Computed values

| Crystal | Space group | System | observed | Theory | Result |
|---|---|---|---|---|---|
| CrFeO$_3$ | R$\bar{3}$, rhombohedral | - | - | r2SCAN+U | max. atomic moment 3.90 μ_B; volume magnetization μ$_{0M}$ 0.47 T; lowest energy among non-FM spin configurations, referenced to FM -143 meV per magnetic atom |
| zinc-blende InP | F$\bar{4}$3m, cubic | - | band gap = 1.35 eV (sphalerite, at Γ) | HSE06@PBE | calculated band gap 1.32 eV |
| CrB-type NbB | - | - | - | revPBE | DOS within ~0.2 eV of E$_F$ 0.234 states/eV per atom; average Fermi velocity 5.975 10⁵ m/s |
| AlLiCs$_2$H$_6$ | P$\bar{3}$m1, trigonal | - | - | HSE06 | calculated minimum direct band gap 3.79 eV |
| CoMg$_2$O$_3$ | Immm, orthorhombic | - | - | HSE06 | calculated minimum direct band gap 4.50 eV |
| Sr$_2$N$_4$C | C2/m, monoclinic | ISPIN = 1 | - | r2SCAN | density 3.51 g cm⁻³; crystal binding energy relative to isolated atoms 5.07 eV per atom; DOS at the Fermi level 0.451 per eV per atom |
| NaYS4 | P4/nbm | - | - | r2SCAN | density 3.20 g cm⁻³; decomposition energy ΔE$_d$ (compound minus competing phases) 56 meV/atom; crystal binding energy relative to isolated atoms 4.21 eV per atom |
| Pb$_6$BaK | P$\bar{6}$m2, hexagonal | ISPIN = 1 | - | r2SCAN+rVV10 | density 8.86 g cm⁻³; crystal binding energy relative to isolated atoms 3.06 eV per atom; DOS at the Fermi level 0.63 per eV per atom |
| cubic double perovskite TaBiBa$_2$O$_6$ | - | - | - | HSE06 | enthalpy of formation -2.56 eV per atom |
| 3R-MoS$_2$ | R3m, rhombohedral | - | refractive index = 4.12 (3-layer polytype, at 1520 nm, in the basal plane, s-SNOM imaging of waveguide modes); MoS2 (layered, uniaxial, P63/mmc): size of the birefringence = 1.34 (at 1550 nm, optically negative, spectroscopic ellipsometry) | HSE06+D3, of the electrons alone, at long wavelengths | birefringence 1.221; refractive index 3.470 |
| ScRbH$_4$ | P4/mmm, tetragonal | - | - | r2SCAN | enthalpy of formation -0.33 eV per atom |
| defect chalcopyrite Al$_2$ZnSe$_4$ | - | - | volume = 23.58 Å³/atom (diffraction) | r2SCAN | cell volume per atom 24.2 Å3/atom |
| ZnRh$_2$Fe | Fm$\bar{3}$m, cubic | transition: Curie | - | r2SCAN linear response, Monte Carlo | Curie temperature from linear response 1009 K |
| SrBa$_2$TeO$_6$ | C2/m, monoclinic | - | - | HSEsol | calculated band gap 5.52 eV |
| WSTe | - | sheet, two layers, turned 180°, S over Te | - | LDA | binding energy per unit area between the two layers 0.178 J m-2 |
| elpasolite Cs2NaYF6 | Fm-3m | - | - | r2SCAN | cell volume per atom 18.4 Å3/atom |
| HfZr2TiN4 | P4/mmm | - | - | PET-OMat-S (machine-learned potential) | cell volume per atom 11.5 Å3/atom |
| Mn$_4$KAsTe$_3$ | Amm2, orthorhombic | - | - | r2SCAN+rVV10 | max. atomic moment 4.03 μ_B; volume magnetization μ$_{0M}$ 0.00 T; lowest energy among non-FM spin configurations, referenced to FM -391 meV per magnetic atom |
| Ba$_2$OSe | R$\bar{3}$m, rhombohedral | - | - | r2SCAN+rVV10 | magnetic moment 0.00 μB per atom |
| ordered NiSe$_{0.5}$S$_{0.5}$ | P$\bar{4}$m2, tetragonal | - | - | r2SCAN | cell volume per atom 17.0 Å3/atom |
| AlBaGeH | P3m1, trigonal | (0001) in-plane biaxial strain of +2% | - | PBEsol on HSE06 bands + spin-orbit coupling | direction-averaged μ$_e$ at 300 K 139.8 cm²/Vs; μ$_n$ (∥ strain plane, avg., 300 K) 187.4 cm²/Vs; electron mobility perpendicular to the strained plane at 300 K 44.59 cm²/Vs; directionally averaged hole mobility at 300 K 157.2 cm²/Vs; μ$_p$ (∥ strained plane, avg., 300 K) 195.5 cm²/Vs; hole mobility μ$_h$ normal to the plane of strain at 300 K 80.61 cm²/Vs |
| GeI$_3$ | R$\bar{3}$, rhombohedral | - | - | r2SCAN+rVV10 | density 5.32 g cm⁻³; decomposition energy ΔE$_d$ (compound minus competing phases) 189 meV/atom; crystal binding energy relative to isolated atoms 2.22 eV per atom |
| Tl$_3$Th | Pm$\bar{3}$m, cubic | (110) face | - | r2SCAN | E$_{vac}$ − E$_F$ 3.75 eV |
| Ga2AlN3 | Cmc21 | - | - | a fit to the RPA's screening (on r2SCAN's bands) | range-separation parameter of the model dielectric function 1.41 Å⁻¹ |